Computed values

formula; symmetry; system; method; remark; result; expt.
tetragonal Ag2 Ba1 K1 Po4; #107; (116) slab; r2SCAN meta-GGA; -; surface energy γ 0.3 J m-2; -
hexagonal Al3 Si2 Zr3; #189; -; r2SCAN meta-GGA; -; average interband contribution to Im(ε) in the 800–2500 nm range 38; -
rhombohedral tin diselenide (SnSe2); #166; holes; r2SCAN with spin–orbit coupling; The undoped crystal's own electrons and holes change the coefficient by 10 μV/K or more up to 10¹⁹ per cm³ at 600 K and up to 10²⁰ at 900 K, and the second set's often at heavier doping and lower temperature too. Those values, of which some even have their sign reversed, hang on the gap, and on giving electrons and holes the same relaxation time. r2SCAN usually makes a gap too narrow. HSE06 gives these bands a gap of 0.95 eV; "Seebeck coefficient S at T = 300 K and doping concentration 1e+18 cm⁻³ 717 uV/K; Seebeck coefficient S at T = 300 K and doping concentration 1e+19 cm⁻³ 519 uV/K; Seebeck coefficient S at T = 300 K and doping concentration 1e+20 cm⁻³ 324 uV/K; Seebeck coefficient S at T = 300 K and doping concentration 1e+21 cm⁻³ 144 uV/K"; -
Sc4Te5S; C2/m; -; r2SCAN+rVV10; -; cell volume per atom 28 Å³/atom; -
tetragonal Al1 Pd3 Sc4; #123; -; r2SCAN meta-GGA; -; "⟨q_Bader⟩(Sc) 1.54 e; ⟨q_Bader⟩(Pd) -1.65 e; ⟨q_Bader⟩(Al) -1.21 e"; -
orthorhombic Al1 Cu1 Hg2 Te4; #31; -; derived from AMSET without the carriers' screening of phonons (r2SCAN's bands fitted to HSE06's, with spin-orbit coupling), and from the phonons' Boltzmann equation (r2SCAN+rVV10); -; peak p-type ZT at 600 K with the lattice thermal conductivity scaled from 300 K 0.73; -
orthorhombic Hf2 Mg3 Pd6 Zr1; #71; -; GGA-PBEsol; -; near-Fermi-level density of states (DOS, window half-width ≈ 0.4 eV) 0.606 states/eV per atom; -
tetragonal Mn1 Rh2 Sc1; #123; -; r2SCAN meta-GGA; -; "CIELAB lightness L* 75; CIELAB red-green coordinate a* 3; b* 4; C* value in CIELAB color space 5"; -
tetragonal Cl5 Mn1 Rb1 Tl2; #140; -; r2SCAN+U+rVV10; -; "E above hull 19 meV/atom; D_calc 4.74 g/cm3; spin-orbit-corrected formation energy per atom -1.530 eV per atom"; -
trigonal Ag1 O8 Pa1 V2; #164; -; r2SCAN meta-GGA; -; heat of formation -2.6 eV per atom; -
rhombohedral La6 O12 Re1; #148; -; r2SCAN meta-GGA; the magnetic order is undecided; total magnetic moment per atom 0.1 μ_B/atom; -
PtScTaO6; P42nm; -; r2SCAN meta-GGA; -; "electron Fröhlich coupling constant 1.28; electron-polaron binding energy E_b 95 meV; electron polaron effective mass 0.86 m_0; hole Fröhlich coupling constant 2.88; hole-polaron binding energy E_b 221 meV"; -
Sr2PdAu3Ge4; P-4m2; -; r2SCAN meta-GGA; -; "unscreened Drude ħω_p 4.93 eV; minimum Drude plasma frequency over polarization directions 3.51 eV; lowest-energy plasmon 12.99 eV; −ε_1/ε_2 at 633 nm 0.74; opaque-surface solar absorptance α_sol 36 %; daylight transmittance of a 10 nm film 41 %"; -
tetragonal Ge1 Ru2 Ta1; #139; -; r2SCAN meta-GGA; -; "relative change in magnetic moment per unit volumetric strain, (dM/M)/(dV/V) 1.08; inverse volume compressibility 251 GPa"; -
CeCo3B2; P6/mmm; -; r2SCAN meta-GGA; -; cell volume per atom 11 Å³/atom; volume = 11.23 Å³/atom (diffraction)
tetragonal Au1 Cu1 Ga4 La6; #139; -; r2SCAN meta-GGA; -; "D_calc 7.165 g/cm3; average nearest-neighbor distance 3.244 angstrom; lattice constant a 5.215 angstrom; lattice constant c 23.40 angstrom; average nearest-neighbor distance around Au (CN = 8) 3.231 angstrom; average nearest-neighbor distance around Cu (CN = 8) 3.231 angstrom"; -
CsBa2Ta3O10; P4/mmm; interstitial O; r2SCAN with HSE06 band edges; -; "(2+/+) charge transition level above the VBM 0.68 eV; (2+/+) charge transition level below the CBM 2.70 eV; (+/0) charge transition level above the VBM 1.46 eV; (+/0) charge transition level below the CBM 1.92 eV; (0/2-) charge transition level above the VBM 2.90 eV; (0/2-) charge transition level below the CBM 0.48 eV"; -
orthorhombic B2 Ba1 Ga2 O7; #63; holes; r2SCAN with spin–orbit coupling; -; "Seebeck coefficient S at T = 300 K and doping concentration 1e+18 cm⁻³ 744 uV/K; Seebeck coefficient S at T = 300 K and doping concentration 1e+19 cm⁻³ 545 uV/K; Seebeck coefficient S at T = 300 K and doping concentration 1e+20 cm⁻³ 347 uV/K; Seebeck coefficient S at T = 300 K and doping concentration 1e+21 cm⁻³ 150 uV/K"; -
pyrite-type silicon diphosphide; #205; (111) slab, outermost layer 3 P, subsurface 3 P; r2SCAN meta-GGA; -; WF 5.7 eV; -
SrAg4Sb2; R-3m; -; r2SCAN meta-GGA; -; "imaginary part of the dielectric constant due to interband transitions at 0.5 eV 8.5; imaginary part of the dielectric constant due to interband transitions at 0.75 eV 2.5; imaginary part of the dielectric constant due to interband transitions at 1 eV 1.6; imaginary part of the dielectric constant due to interband transitions at 1.25 eV 4.7; imaginary part of the dielectric constant due to interband transitions at 1.5 eV 9.2; imaginary part of the dielectric constant due to interband transitions at 2 eV 23"; -
Sc5GaAl2; I4/mcm; -; r2SCAN meta-GGA; -; "unscreened Drude ħω_p 2.01 eV; minimum Drude plasma frequency over polarization directions 1.60 eV; lowest-energy plasmon 13.96 eV; −ε_1/ε_2 at 633 nm 0.28; opaque-surface solar absorptance α_sol 44 %; daylight transmittance of a 10 nm film 37 %"; -
trigonal Eu1 Mg1 O8 Si2 Sr2; #147; -; r2SCAN meta-GGA; -; "shear modulus μ 67 GPa; tensile modulus 167 GPa"; -
cubic P1 Zn7; #225; -; MS2; doubtful: it includes the strain energy of another functional's geometry; heat of formation 0.1 eV per atom; -
Pd4SbTe6I; P3m1; -; r2SCAN+rVV10; -; "shear modulus μ 23 GPa; tensile modulus 58 GPa"; -